When TiNiSi4 [R-3m, rhombohedral] is calculated with PET-OMAD-S (machine-learned potential), the S_298.15 is 128.28 J/(mol K).

When La2AsSe [P4/mmm, tetragonal] is calculated with PBEsol, the S_298.15 is 155.68 J/(mol K).

When Ir [R-3m] is calculated with r²SCAN, the S_298.15 is 36.71 J/(mol K). Measurements on Ir (Fm-3m) find a standard entropy of 35.5 J/(mol K) (298.15 K, evaluated compilation).

We ran PET-OMAD-S (machine-learned potential) on CaMgSe2 [R-3m] and found that its S_298.15 is 136.68 J/(mol K).

We ran PBEsol on CaGaN [P4/nmm, tetragonal] and found that its S_298.15 is 77.19 J/(mol K).

When SnSi3 [P-3m1, trigonal] is calculated with PBEsol, the S_298.15 is 103.92 J/(mol K).

When BaCaSe2 [R-3m, rhombohedral] is calculated with PET-OMAD-S (machine-learned potential), the S_298.15 is 163.52 J/(mol K).

We ran r²SCAN on delta1-MoN and found that its S_298.15 is 38.68 J/(mol K).

We ran PBEsol on t-HfO2 (under an applied pressure of 5 GPa) and found that its S_298.15 is 58.08 J/(mol K). Experiment gives HfO2 (monoclinic, P21/c) at ambient pressure a standard entropy of 59.4 J/(mol K) (298 K).

When delta′-NbN [P63/mmc] is calculated with r²SCAN, the S_298.15 is 30.80 J/(mol K). In the lab, NbN (phase not stated) shows a standard entropy of 34.5 J/(mol K) (298 K).

We ran PBEsol on MgCd2Se3 [P-3m1, trigonal] and found that its S_298.15 is 252.00 J/(mol K).

When Ti2MoNi [P4/mmm] is calculated with PET-OMAD-S (machine-learned potential), the S_298.15 is 120.16 J/(mol K).

We ran PBEsol on ScSe [P-6m2, hexagonal] and found that its S_298.15 is 64.30 J/(mol K).

When TiN [P63/mmc, hexagonal] is calculated with r²SCAN, the S_298.15 is 29.52 J/(mol K). Experimentally, TiN (Fm-3m) has a standard entropy of 30.3 J/(mol K) (from free-energy function at 298.15 K).

When CaHfN2 [R-3m, rhombohedral] is calculated with r²SCAN, the S_298.15 is 77.04 J/(mol K).

We ran PBEsol on ScInN2 [P4/nmm, tetragonal] and found that its S_298.15 is 79.44 J/(mol K).

When BaAgSb [P-6m2, hexagonal] is calculated with PBEsol, the S_298.15 is 142.86 J/(mol K).

We ran PBEsol on MgPbSSe [R3m, rhombohedral] and found that its S_298.15 is 154.48 J/(mol K).

We ran PET-OMAD-S (machine-learned potential) on BaCa2P2 [P-3m1, trigonal] and found that its S_298.15 is 173.90 J/(mol K).

We ran PET-OMAD-S (machine-learned potential) on β-SrCN2 and found that its S_298.15 is 87.28 J/(mol K).

We ran PET-OMAD-S (machine-learned potential) on CaMgSn [P4/nmm, tetragonal] and found that its S_298.15 is 108.45 J/(mol K).

When Ti2Sn [P63/mmc, hexagonal] is calculated with PBEsol, the S_298.15 is 95.25 J/(mol K).

We ran r²SCAN on Cd2SrO3 [P-3m1] and found that its S_298.15 is 165.36 J/(mol K).

We ran PET-OMAD-S (machine-learned potential) on LuTlTe2 [R-3m, rhombohedral] and found that its S_298.15 is 213.76 J/(mol K).

We ran PET-OMAD-S (machine-learned potential) on wurtzite AlN [P63mc, hexagonal] and found that its S_298.15 is 21.24 J/(mol K). Experimentally, it has a standard entropy of 20 J/(mol K) (wurtzite, 298 K).

We ran r²SCAN on Cu3Al [P63/mmc, hexagonal] and found that its S_298.15 is 119.60 J/(mol K).

We ran PBEsol on NaLiS [P4/nmm, tetragonal] and found that its S_298.15 is 78.03 J/(mol K).

We ran PBEsol on CuSiPS [R3m, rhombohedral] and found that its S_298.15 is 96.04 J/(mol K).

We ran PBEsol on TiVC2 [P-6m2, hexagonal] and found that its S_298.15 is 51.76 J/(mol K).

When TiSe [P-6m2, hexagonal] is calculated with r²SCAN, the S_298.15 is 53.32 J/(mol K).

We ran r²SCAN on alpha-B [R-3m, rhombohedral] (under an applied pressure of 7.5 GPa) and found that its S_298.15 is 4.880 J/(mol K). Experimentally, B (phase not stated) at ambient pressure has a standard entropy of 5.9 J/(mol K) (298.15 K, crystalline).

We ran r²SCAN on TaS [P-6m2, hexagonal] and found that its S_298.15 is 57.96 J/(mol K).